Computed values

compound & symmetry & system & functional & remark & result & measured \\
\hline
RuCaGe & P4/nmm, #129 & - & r2SCAN+rVV10 & - & formation energy -0.59 eV/atom & - \\
Hf2TiSi3 & P-3m1 & - & PET-MAD-S 1.6 (machine-learned potential) & - & formation energy -0.55 eV/atom & - \\
Na2PdC4N4 & I41/a, #88 & - & HSE & - & theoretical band gap 5.98 eV & - \\
(010) W3Ge2Si4 surface & Fmm2, #42 & slab thickness = 20.8 Å & PET-OMat-S (machine-learned potential) & - & surface energy 1.60 J/m2 & - \\
L21 AlVFe2 & - & - & r²SCAN & - & density 6.96 g/cm³; cohesive energy 4.66 eV/atom & - \\
Ni3Pb2S2 & R-3m & - & PBEsol, quasi-harmonic to first order & - & mean linear thermal expansion at 300 K by PBEsol 17.9 10⁻⁶/K; mean linear thermal expansion from 300 to 1000 K by PBEsol 18.2 10⁻⁶/K; mean Grüneisen parameter at 300 K by PBEsol 1.72; thermal pressure coefficient at 300 K by PBEsol 3.88 MPa/K & - \\
AuBiBr6 & P-1, #2 & - & r2SCAN+rVV10 & - & density 5.57 g/cm³; energy above competing phases 71 meV/atom; cohesive energy 2.34 eV/atom & - \\
β-elemental tin & - & under an applied pressure of 4 GPa & GGA-PBEsol & - & resistivity times mean free path, ρλ (in the basal plane) 7.601 10⁻¹⁶ Ω m²; resistivity times mean free path, ρλ (along c) 8.853 10⁻¹⁶ Ω m² & - \\
LuNbO4 & P21 & - & r²SCAN & doubtful & hole mass (harmonic mean over directions) 2.383 m_e & - \\
MoKS2 & P2/c, #13 & - & r²SCAN & - & density 3.86 g/cm³; cohesive energy 4.11 eV/atom & - \\
NbNiSr2O6 & P4/m, #83 & - & r²SCAN & - & formation energy -2.66 eV/atom & - \\
Na5Rb & P-3m1, #164 & - & GGA-PBEsol & - & density 1.257 g/cm³; mean distance to the nearest neighbour 3.655 Å; lattice constant a 6.067 Å; lattice constant c 8.303 Å; mean distance from Rb to its 8 nearest neighbours 4.046 Å; mean distance from Na to its 8 nearest neighbours 3.797 Å & - \\
TiSi2C3 & I-4m2 & +1% biaxial strain in the (001) plane & GGA-PBEsol & - & volume 11.3 Å³/atom & - \\
Pb2SnF6 & P21 & - & GGA-PBEsol & - & formation energy -2.30 eV/atom & - \\
TcBa2NaH6 & Fm-3m, #225 & - & HSE & - & theoretical least direct gap 2.42 eV & - \\
BeNi2Si2 & P-3m1, #164 & - & r²SCAN & - & density 5.41 g/cm³; energy above competing phases -45 meV/atom; cohesive energy 4.95 eV/atom; states at Fermi level 0.22 per eV per atom & - \\
RhMgKF6 & F-43m, #216 & - & rev-vdW-DF2 & - & volume 14.1 Å³/atom & - \\
rutile-type iridium(IV) oxide & - & under an applied pressure of 6 GPa & GGA-PBEsol & - & resistivity times mean free path, ρλ (along c) 15.28 10⁻¹⁶ Ω m² & - \\
Be3H4ClF & P1, #1 & - & HSE & - & formation energy -0.85 eV/atom & - \\
ZrSnB2O6 & R-3, #148 & - & the RPA on the volume (on PBEsol's orbitals) & - & volume by the RPA 12.12 Å³ per atom & - \\
BaIBr (barium bromide iodide) & P-62m, #189 & - & r2SCAN+rVV10 & - & volume 36.8 Å³/atom & - \\
HgPbF8 & P-1, #2 & - & r²SCAN & - & density 6.29 g/cm³; cohesive energy 2.52 eV/atom & - \\
NaCl (common salt) & Fm-3m, #225 & with the lattice vectors of NaBr & GGA-PBEsol & - & static dielectric constant 11.7 & unstrained NaCl (Fm-3m): static permittivity = 5.9 \\
zinc blende lithium iodide & F-43m, #216 & - & PET-OMAD-S (machine-learned potential) & without LO-TO splitting & highest zone-center phonon 261 cm-1 & LiI (Fm-3m): highest zone-centre phonon = 144 cm⁻¹ (film, far-infrared transmission) \\